First-principles data

Q: What does a hybrid's calculation of manganese's light (HSE06 ΔSCF on r²SCAN+U's structure, scaled to measurement) give for CaSc2O4 (No. 227)?
A: The Mn²⁺ emission energy is 2.47 eV.